We ran r2SCAN+rVV10 on Tl$_3$CrU$_2$S$_6$ [C2/m] and found that its magnetisation μ$_{0M}$ is 0.35 T and its DOS spin polarization at E$_F$ is 100 %. When DyMgNi$_4$H$_6$ [F-43m] is calculated with r2SCAN, the atomic volume is 8.6 Å3/atom. We ran r2SCAN on Fe$_5$Co$_4$Ge (20-1) [C2/m] and found that its workfunction is 4.35 eV. We ran r2SCAN+rVV10 on I4/mmm In(101) on Fm-3m NiO(100) and found that its shortest interatomic distance across the interface is 2.39 Å and its interface dipole Δ is 0.112 eV. When CuIrO$_2$ [R-3m] (temperature: 300) is calculated with Boltzmann equation in r2SCAN+U, the average κ$_{lat}$ (r2SCAN+U, 300 K) is 66.6 W/m-K, the κ$_{lat}$ along the lowest-conductivity axis (T = 300 K, BTE, r²SCAN+U) is 48.39 W/m-K, the ratio of maximum to minimum directional lattice thermal conductivity at room temperature from the Boltzmann transport equation with r2SCAN+U is 1.56, the average phonon linewidth-to-frequency ratio at room temperature from the Boltzmann transport equation with r2SCAN+U is 0.34 % and the wave-like tunneling fraction of the lattice thermal conductivity at room temperature from the Boltzmann transport equation with r2SCAN+U is 0.09 %. We ran PBEsol on Zr$_2$MnIr$_2$RuAl$_2$ [P-4m2] and found that its magnetic moment per atom is 0.11 Bohr magnetons per atom. We ran r2SCAN+D3(BJ)-ATM on strontium titanium trioxide [P2$_1$/m] (+3% uniaxial strain along [001], other dimensions held) and found that its one-third of the trace of the high-frequency dielectric tensor is 3.311 and its static refractive index n(0) averaged over directions is 1.820. In the lab, unstrained SrTiO3 (Pm-3m) shows an electronic permittivity of 6.2 (square of refractive index) and a refractive index of 2.49. We ran PBEsol on dicobalt carbide [Pnnm] and found that its atomic volume is 8.8 Å3/atom. Experiment gives it a volume of 9.38 Å³/atom (diffraction). We ran r2SCAN+rVV10 on C14H8N2S2 [P21/c] and found that its N-site V$_{zz}$ is -7.71 ×10²¹ V/m², its asymmetry parameter η of the N EFG tensor is 0.04, its magnitude of C$_Q$(N) is 3.81 MHz, its maximum nitrogen nuclear quadrupole resonance (NQR) frequency is 2.90 MHz, its S-site V$_{zz}$ is 16.6 ×10²¹ V/m² and its asymmetry parameter η of the S EFG tensor is 0.71. When Cu$_2$NiO$_4$ [I4$_1$/a] is calculated with r2SCAN+U, the single-crystal elastic constant C16 is 21.5 GPa. When a neutral lead vacancy defect in lead zirconate titanate 50/50 [I4mm] (Pb-rich) is calculated with r2SCAN, the unrelaxed defect formation energy is 5.46 eV and the change in total magnetic moment is 0.0 Bohr magnetons. When Ti$_5$Ge$_3$ [P6$_3$/mcm] is calculated with PBE0, the atomic volume is 15.8 Å3/atom. In the lab, it shows a volume of 16.06 Å³/atom (diffraction).